Calculated properties

monoclinic CuHgO2 (#14)
functional: r²SCAN
magnetic moment per atom: 0.0 μB per atom

tetragonal LiTlS (#129), Pb incorporated on the Tl sublattice (Pb_Tl)
functional: HSE
(0/+) thermodynamic transition level above the valence band edge: 1.51 eV
(0/+) thermodynamic transition level below the conduction band edge: 0.00 eV

monoclinic CsRbLi2SnSe4 (#3)
functional: GGA-PBEsol
total (electronic + ionic) dielectric constant: 10

Zn3Mo2O9 (001) [P21/m] grown on Dy2O2Te (102) [I4/mmm]
functional: r²SCAN+rVV10 with HSE06 band edges
remark: 4f levels left out
VBM of Zn3Mo2O9 relative to Dy2O2Te: -3.00 eV
CBM of Zn3Mo2O9 relative to Dy2O2Te: -0.266 eV

monoclinic Ta2PdSe6 (#12), electrons
functional: r²SCAN + spin-orbit coupling
remark: The undoped crystal's own electrons and holes change the coefficient by 10 μV/K or more up to 10²¹ per cm³ at 300 K, up to 10²¹ at 600 K and up to 10²¹ at 900 K, and the second set's often at heavier doping and lower temperature too. Those values hang on the overlap, and on giving electrons and holes the same relaxation time. r2SCAN can close a real gap
absolute Seebeck coefficient S(T = 600 K) at doping level N = 1e+18 cm⁻³: -15 μV K⁻¹
absolute Seebeck coefficient S(T = 600 K) at doping level N = 1e+19 cm⁻³: -15 μV K⁻¹
absolute Seebeck coefficient S(T = 600 K) at doping level N = 1e+20 cm⁻³: -16 μV K⁻¹
absolute Seebeck coefficient S(T = 600 K) at doping level N = 1e+21 cm⁻³: -17 μV K⁻¹

orthorhombic Ba2GaAsTe5 (#62)
functional: r²SCAN+rVV10
energy separation between the two highest valence bands: 0.00 eV

monoclinic Cs2Si2Se5 (#15)
functional: the study of doping limits (r²SCAN+rVV10, against HSE06's band edges)
n-type doping limit below the CBM: 0.85 eV

tetragonal SrTcPH (#129)
functional: r²SCAN
reflectance at a wavelength of 450 nm: 36 %
reflectance at a wavelength of 550 nm: 39 %
reflectance at a wavelength of 633 nm: 31 %
reflectance at a wavelength of 650 nm: 29 %

hexagonal La3AgSiTe7 (#173)
functional: r²SCAN+rVV10
electron effective mass m*: 0.59 m_e

rhombohedral Li4RuH6 (#167), T = 300 K
functional: r²SCAN
wavenumber below which modes carry 50% of the heat in a polycrystal with 100 nm grains: 85 1/cm
wavenumber below which modes carry 90% of the heat in a polycrystal with 100 nm grains: 159 1/cm

non-crystalline As–Sb–Se (18 at.% As, 27 at.% Sb and 55 at.% Se)
functional: r²SCAN+rVV10
remark: a learned potential made the glass; this method failed its lab check; its conductivities tend to be low
vibrational thermal conductivity at 600 K in the Allen–Feldman model: 0.163 W m-1 K-1

Ba2AgBi (Fm-3m), at 300 K
functional: r²SCAN+rVV10
upper cut-off frequency enclosing 50% of the integrated spectral thermal conductivity κ(ω): 37 1/cm
upper cut-off frequency enclosing 90% of the integrated spectral thermal conductivity κ(ω): 74 1/cm

cubic potassium bromoplatinate (#225)
functional: r²SCAN + spin-orbit coupling
remark: The undoped crystal's own electrons and holes change the coefficient by 10 μV/K or more up to 10¹⁸ per cm³ at 900 K, and the second set's often at heavier doping and lower temperature too. Those values hang on the gap, and on giving electrons and holes the same relaxation time. r2SCAN usually makes a gap too narrow. HSE06 gives these bands a gap of 1.94 eV
σ/τ at zero doping and T = 600 K: 0.00011 ×10¹⁸ per Ω m s
σ/τ at zero doping and T = 900 K: 0.010 ×10¹⁸ per Ω m s

tetragonal YHfCu4 (#123)
functional: r²SCAN
bulk modulus: 114 GPa

rhombohedral Sn2TeSe2 (#166)
functional: r²SCAN+rVV10
energy of exfoliation: 20.4 meV Å⁻²
energy cost per atom of exfoliating a layer: 59 meV/atom
exfoliation energy E_exf referenced to a more stable stacking sequence: 20.7 meV Å⁻²
N(EF) of the monolayer: 0.43 per eV per atom
single-layer work function Φ: 5.17 eV

rhombohedral YScN2 (#166)
functional: r²SCAN
Pugh's ratio B/G: 1.34
compressional wave velocity: 8.50 km/s
transverse speed of sound: 5.20 km/s
average elastic wave velocity vm: 5.74 km/s
Debye characteristic temperature: 727 K
amorphous limit of the lattice thermal conductivity: 1.9 W m-1 K-1

huntite CaMg3(CO3)4
functional: r²SCAN
electron DOS mass mde: 2.5 m_e
conduction band effective density of states Nc at 300 K: 9.9e+19 per cm³
energy separation between the two lowest conduction bands: 0.11 eV
hole density-of-states effective mass: 29 m_e
effective density of states in the valence band at 300 K: 3.9e+21 per cm³
energy separation between the two highest valence bands: 0.35 eV

monoclinic Ba3As14 (#14), vacant Ba site (Va_Ba), Wyckoff 4e, fractional coordinates (0.18, 0.16, 0.37), defect formation energy minimized over allowed chemical potentials
functional: r²SCAN+rVV10 with HSE06 band edges
remark: further charges may be stable
formation energy in the +2 charge state with the Fermi level at the valence band maximum: 1.24 eV
formation energy in the +1 charge state with the Fermi level at the valence band maximum: 1.89 eV
formation energy in the 0 charge state with the Fermi level at the valence band maximum: 1.79 eV
formation energy in the -2 charge state with the Fermi level at the valence band maximum: 3.24 eV

AlF3 (11−20) covered by La (111)
functional: r²SCAN+rVV10
metal–substrate distance: 1.56 Å

tetragonal Zr5MnRu4 (#123)
functional: r²SCAN
4d-projected electron count per Zr site in the occupied bands: 3.0
occupied Zr 4d band center relative to the Fermi level: -2.64 eV
3d-projected electron count per Mn site in the occupied bands: 5.7
occupied Mn 3d band center relative to the Fermi level: -2.47 eV
4d-projected electron count per Ru site in the occupied bands: 7.4
occupied Ru 4d band center relative to the Fermi level: -2.71 eV

monoclinic Ba2LaInSe4 (#10), (001) surface, a half layer of BaIn termination above 2 Se, from the bulk band edges
functional: r²SCAN+rVV10
surface IP: 2.6 eV

orthorhombic K2VF5 (#71)
functional: r²SCAN+U
V–F nearest-neighbor distance: 1.92 Å
K–F nearest-neighbor distance: 2.63 Å

HfSnPtSe6 (P312)
functional: r²SCAN+rVV10
formation energy per atom: -0.7 eV/atom

double perovskite Ba2MnWO6 (Fm-3m)
functional: r²SCAN
largest local moment: 4.18 μB
saturation magnetisation μ_0M_s: 0.00 T
E(lowest non-FM order) − E(FM): -16 meV per magnetic atom
experiment: ordered moment = 4.5 μB (cubic double perovskite, for Mn, 2 K, neutron powder diffraction)